Experimental results

| formula | electronic permittivity, experimental |
|---|---|
| NaI (Fm-3m, 293 K) | 3 |
| Pb0.8Sn0.2Se (Fm-3m, 300 K) | 24 |